Values from experiment

Rb4SnS4 (P-43n, Z = 8, 294 K, diffraction) by measurement -> cell volume 2434 Å³, or 33.81 Å³ per atom
Ni (Fm-3m, 4 atoms per cell) by measurement -> cell volume 43.73 Å³, or 10.93 Å³ per atom
SrCaSi (Pnma, Z = 4, diffraction) by measurement -> cell volume 367.6 Å³, or 30.63 Å³ per atom
CuCo2S4 (spinel, Fd-3m, Z = 8) by measurement -> cell volume 846.1 Å³, or 15.11 Å³ per atom
C3IF2 (P21/c, 24 atoms per cell, 180 K, diffraction) by measurement -> cell volume 417.3 Å³, or 17.39 Å³ per atom
Sr4P5Pd5 (Cmcm, 56 atoms per cell, diffraction) by measurement -> cell volume 1125 Å³, or 20.08 Å³ per atom
NiV3 (A15, Pm-3n, 8 atoms per cell) by measurement -> cell volume 104.5 Å³, or 13.06 Å³ per atom
KGd2CuMo4O16 (C2/c, Z = 4, diffraction) by measurement -> cell volume 1308 Å³, or 13.63 Å³ per atom
NiSe (NiAs type, P63/mmc, 4 atoms per cell) by measurement -> cell volume 62.04 Å³, or 15.51 Å³ per atom
Re (hexagonal, P63/mmc, 2 atoms per cell) by measurement -> cell volume 29.41 Å³, or 14.70 Å³ per atom
Co2GeO4 (spinel, Fd-3m, 56 atoms per cell, normal spinel) by measurement -> cell volume 575.5 Å³, or 10.28 Å³ per atom
BaLu2CuO5 (Pnma, Z = 4, diffraction) by measurement -> cell volume 474.4 Å³, or 13.18 Å³ per atom
CeNi3 (D0_21, P63/mmc, 24 atoms per cell) by measurement -> cell volume 349 Å³, or 14.54 Å³ per atom
CaCO3 (R-3c, hexagonal axes, 30 atoms per cell, diffraction) by measurement -> cell volume 367.3 Å³, or 12.24 Å³ per atom
Rb3CeF6 (cubic, Fm-3m, Z = 4) by measurement -> cell volume 835.9 Å³, or 20.90 Å³ per atom
PrOs4B4 (NdCo4B4 type, P42/n, Z = 2, X-ray diffraction) by measurement -> cell volume 229.2 Å³, or 12.73 Å³ per atom